Calculated properties

According to r2SCAN+rVV10, C12H9EuN2O8 (space group No. 9) has a magnetic moment of 0.19 μ_B/atom. At the DFT-r2SCAN level, Pd3Ni (space group No. 63) shows an average Ni Bader charge of 0.35 e and an average Pd Bader charge of -0.12 e. At the DFT-r2SCAN level, Mg2SrGe (space group No. 129) shows a ħω_p of 3.01 eV, a r.m.s. Fermi speed of 7.97 ×10⁵ m/s, a figure of merit ρ_0λ of 43.8 ×10⁻¹⁶ Ω m², a lowest plasma frequency ω_p of 0.86 eV, a plasma frequency along the direction where it is highest of 3.63 eV and a best-axis ρλ of 30.0 ×10⁻¹⁶ Ω m². At the r2SCAN+rVV10 level, PtSBr2 (space group No. 2) shows an electron effective mass at 30° from [111] of 0.32 m₀, an electron effective mass at 18° from [1−1−1] of 1.1 m₀ and an electron effective mass at 22° from [110] of 8.2 m₀. According to DFT-r2SCAN, Al4Ga2Zn5 (space group No. 12) has a PDOS(E_F) of zinc 3d orbitals per eV per atom of Zn of 0.009, a PDOS(E_F) of gallium 4s orbitals per eV per atom of Ga of 0.078, a PDOS(E_F) of gallium 4p orbitals per eV per atom of Ga of 0.39 and a PDOS(E_F) of aluminum 3p orbitals per eV per atom of Al of 0.28. At the r2SCAN with HSE06 band edges level, a silicon-site vacancy (V_Si) in zircon (ZrSiO4) (growth conditions giving the lowest defect formation energy) shows a defect formation energy E^f for a mid-gap Fermi level of 4.66 eV. At the DFT-r2SCAN level, Cu9Mn3Sm2P7 (space group No. 174) (remark: 4f moments left out) shows a volume scaling exponent of the magnetic moment of 0.44 and an inverse volume compressibility of 117 GPa. According to r2SCAN+rVV10, TlPbI2Br (space group Cmcm) has a hull distance of 3 meV atom⁻¹, an E_coh of 2.80 eV atom⁻¹, a ρ of 6.45 g cm⁻³ and a formation energy with SOC of -0.744 eV atom⁻¹. At the DFT-r2SCAN level, ScSbO3 (space group No. 15) shows a 3d-projected electron count per Sc site in the occupied bands of 1.1, a band center ε_3d − E_VBM of occupied Sc states of -3.22 eV, a 5s-projected electron count per Sb site in the occupied bands of 1.5, a band center ε_5s − E_VBM of occupied Sb states of -5.77 eV, a 5p-projected electron count per Sb site in the occupied bands of 1.5 and a band center ε_5p − E_VBM of occupied Sb states of -3.35 eV. In the lab, FePt (P4/mmm) shows a formation enthalpy of -46 kJ/mol (high-temperature direct synthesis calorimetry). At the OFR2 level, FePt (space group Pmma) (remark: doubtful: it includes the strain energy of another functional's geometry) shows a formation energy per atom of -0.19 eV atom⁻¹. According to DFT-r2SCAN, Ti3Rh2Pt2 (space group C2/m) has a D(E_F) of 0.72 per eV per atom. According to r2SCAN+rVV10, C38H32Cl4Si2 (space group No. 2) has a DOS effective mass m_d* of the conduction band of 2.1 m₀, an effective density of states for electrons at T = 300 K of 7.8e+19 per cm³, an energy of the next conduction band above the lowest one of 0.56 eV, a hole effective mass of 2.1 m₀, an effective hole mass for density of states calculations of 4.9 m₀ and a valence band effective density of states N_v at 300 K of 2.7e+20 per cm³. According to r2SCAN+rVV10, Li3Sm3ZrSe8 (space group R-3m) has a DOS effective mass m_d* of the conduction band of 0.57 m₀, an effective density of states for electrons at T = 300 K of 1.1e+19 per cm³, an energy of the next conduction band above the lowest one of 0.12 eV, a hole effective mass of 0.78 m₀, an effective hole mass for density of states calculations of 2.0 m₀ and a valence band effective density of states N_v at 300 K of 7.3e+19 per cm³. According to DFT-r2SCAN, VFe4Co (space group P4/mmm) has a net magnetization of 1.71 T and an electron spin polarisation at ε_F of -22 %. At the HSE06+D3 level, N2SeS2Cl (space group No. 61) shows a computed energy band gap of 2.03 eV. According to DFT-r2SCAN, Na4(SeO4)2·3H2O (space group No. 43) has a formation energy per atom of -1.32 eV atom⁻¹. At the DFT-r2SCAN level, Y2MnRuSi2 (space group P-4m2) shows an absorption cross section per unit volume of a small sphere in water from 400 to 700 nm of 18 μm²/μm³ and an absorption cross section per unit volume of a small sphere in water from 700 to 1350 nm of 5.0 μm²/μm³. According to DFT-r2SCAN, Ag3PtY4 (space group No. 123) has an imaginary part of the dielectric constant due to interband transitions at 0.5 eV of 63, an imaginary part of the dielectric constant due to interband transitions at 0.75 eV of 38, an imaginary part of the dielectric constant due to interband transitions at 1 eV of 18, an imaginary part of the dielectric constant due to interband transitions at 1.25 eV of 12, an imaginary part of the dielectric constant due to interband transitions at 1.5 eV of 6.5 and an imaginary part of the dielectric constant due to interband transitions at 2 eV of 5.6. According to r2SCAN+rVV10, Ga5As5H5IBr4 (space group No. 8) has a V/N of 22.9 Å³ per atom. At the mBJ level, ZrHfBa2O6 (space group No. 123) (-0.8% equibiaxial strain in (001)) shows a computed energy band gap of 4.47 eV. At the r2SCAN+rVV10 level, C4H8F4O2Te (space group No. 15) shows a hull distance of 214 meV atom⁻¹, an E_coh of 4.09 eV atom⁻¹, a ρ of 2.72 g cm⁻³ and a formation energy with SOC of -0.858 eV atom⁻¹. At the DFT-r2SCAN level, Pd8P (space group No. 139) shows an imaginary part of the dielectric constant due to interband transitions at 3 eV of 10 and an imaginary part of the dielectric constant due to interband transitions at 5 eV of 5.6. At the DFT-r2SCAN level, TiY4Si2O9F6 (space group No. 63) (for T = 600 K) shows an a-axis κ_ph within one 100 nm crystallite of 2.2 W/mK, a κ_L ∥ b (within one 100 nm grain) of 2.0 W/mK and a κ_L along c in a single 100 nm grain of 2.5 W/mK. According to DFT-r2SCAN, TiCaSi2O7 (space group No. 5) has a powder SHG coefficient of 3.69 pm/V, a d_max for E(2ω) ∥ E(ω) of 5.92 pm/V and a Miller's delta of 0.203 pm/V.